First-principles data

Y5Ru2O12 (C2/m), at 300 K by r2SCAN -> wavenumber below which modes carry 50% of the heat in a polycrystal with 100 nm grains 93 cm-1, wavenumber below which modes carry 90% of the heat in a polycrystal with 100 nm grains 265 cm-1
BaLaAuS3 (Cmcm) by r2SCAN+rVV10 -> minimum eigenvalue of the hole effective-mass tensor 0.52 mₑ, highest hole effective mass in any crystal direction 1.72 mₑ, splitting between the spin-up and spin-down valence band maxima 0.00 eV, energy separation to the next band at the valence band maximum 0.14 eV
LaGaTe2 (P2_1/m), O dopant on a Te site, site multiplicity 2, Wyckoff letter e, coordinates 0.7 0.25 0.42 by HSE06 (remark: further charges may be stable) -> ε(+2/0) − E_v 0.05 eV, E_c − ε(+2/0) 1.47 eV, ε(0/-2) − E_v 1.28 eV, E_c − ε(0/-2) 0.24 eV
Cs3VMo2(SO4)6 (P-1) by r2SCAN+U (remark: the magnetic order is undecided) -> magnetization M 0.22 Bohr magnetons per atom
Zn2TaN3 (Cmc21) by HSE06 -> calculated minimum direct band gap 3.55 eV, calculated E_g (with SOC) 3.46 eV; vs experimental value: Zn2TaN3 (alloy, P63mc): band gap = 2.4 eV (film, UV-Vis absorption)
Sc3SI4Br3 (P3m1) by r2SCAN+rVV10 shifted to the HSE06 gap -> long-wavelength refractive index 2.19, clamped-ion dielectric permittivity ε(∞) 4.80, refractive index at 589 nm 2.32, optical birefringence (λ → ∞) 0.107, birefringence (λ = 589 nm) 0.145, threshold energy for direct absorption of 1 per micrometer 2.99 eV
Ca2RhIr3Ga4 (P-4m2) by r2SCAN -> zz component of the Ca electric-field-gradient tensor in its principal axis system -0.32 ×10²¹ V/m², EFG asymmetry parameter η at the Ca site 0.49, modulus of the calcium nuclear quadrupole coupling e²Qq/h 0.319 MHz, Ca NQR frequency ν_NQR (highest line) 0.067 MHz, zz component of the Rh electric-field-gradient tensor in its principal axis system 8.84 ×10²¹ V/m², EFG asymmetry parameter η at the Rh site 0.00
BiInSn2Te4 (I-4m2) by r2SCAN+rVV10 -> heat of formation -0.26 eV atom⁻¹
RbPb2Br5 (I4/mcm) by r2SCAN+rVV10 -> c_v at 298 K 0.219 J g⁻¹ K⁻¹
ScW2Al4 (I4/mmm) by PBEsol -> heat of formation -0.26 eV atom⁻¹
YP (100)/Bi2OS2 (001) junction by r2SCAN+rVV10 -> shortest nearest-neighbour distance across the interface 2.88 Å, interface dipole -0.462 eV
LiCuGa2Se4 (I-4) by r2SCAN+rVV10 -> volume 22.1 Å3/atom
MnCrS4 (C2/m) by r2SCAN + spin-orbit coupling -> total spin magnetisation (μ₀M_spin) 0.57 T
BaAgAs (P6_3/mmc), silver 3d core state, reference: silver, in space group 225 by r2SCAN -> binding energy relative to the valence band maximum 369.08 eV, core-level ΔE_b 0.78 eV, initial-state contribution to the core-level shift 0.34 eV, screening contribution to the core-level shift 0.44 eV
Pd(BF4)2 (C2/m) by r2SCAN+rVV10 shifted to the HSE06 gap -> refractive index along the b axis at 589 nm 1.43, n (λ = 589 nm, E at 47° to a) 1.48, n at 589 nm along the indicatrix axis 32° from the crystallographic c axis 1.56
La3ZnGaSe7 (P6_3), interstitial H atom by r2SCAN+rVV10 with HSE06 band edges (remark: further charges may be stable) -> ε(+1/-1) − E_v 0.99 eV, E_c − ε(+1/-1) 1.46 eV
YAG (yttrium aluminium garnet) (Ia-3d), Mo dopant on an Al site, 16a site, fractional coordinates 0, 0, 0, growth limit where the defect forms most readily by r2SCAN with HSE06 band edges (remark: further charges may be stable) -> E_f(q = +3, E_F = E_VBM) -6.93 eV, E_f(q = +2, E_F = E_VBM) -5.12 eV, E_f(q = +1, E_F = E_VBM) -2.44 eV
Rb6MnTe4 (P63mc) by r2SCAN+rVV10 -> magnetization M 0.00 Bohr magnetons per atom
ZrPt2S6 (C2/m), -1.5% [010] uniaxial strain, lateral dimensions fixed by HSE06+D3 -> mean NN distance 2.395 Å, distance from sulfur to the closest atom in its first coordination shell 2.345 Å, longest center-to-vertex distance in the S coordination polyhedron 2.563 Å
amorphous As18Ge23Se41Te18 by r2SCAN+rVV10 (remark: a learned potential made the glass; this method failed its lab check; its conductivities tend to be low) -> κ_AF at 100 K 0.125 W/m·K, κ_AF at 150 K 0.131 W/m·K, κ_AF at 200 K 0.134 W/m·K, κ_AF at 250 K 0.136 W/m·K, κ_AF at 400 K 0.137 W/m·K, κ_AF at 500 K 0.138 W/m·K
Ti2ZnIn (P4/mmm) by PBEsol -> G-modulus 56 GPa, elastic modulus (E) 144 GPa
BaCr4S7 (P21/c) by r2SCAN -> conduction-band effective mass along c 0.92 mₑ, b-axis electron effective mass 9.7 mₑ
ScTaC2 (R-3m) by PBEsol+DMFT at 600 K with a fixed double counting, paramagnetic -> gap in the paramagnetic DMFT spectral function 0.0 eV, DMFT mass enhancement 1.01, DMFT Sommerfeld coefficient per mole of formula units 1.3 mJ/(mol K²), largest single-axis instantaneous local moment from dynamical mean-field theory 1.59 μB, largest persistent on-site moment along one axis in the paramagnetic DMFT solution 0.00 μB
La2Ag4ZnAl3 (C222), Ge dopant on an Al site (4-fold site), substitution level 1/9 by r2SCAN -> unit-cell edge length a 6.351 Å, b-axis length 6.400 Å, unit-cell parameter c 10.47 Å, avg. dopant–NN distance (4 neighbors) 2.635 Å, relative change in volume per atom -0.203 %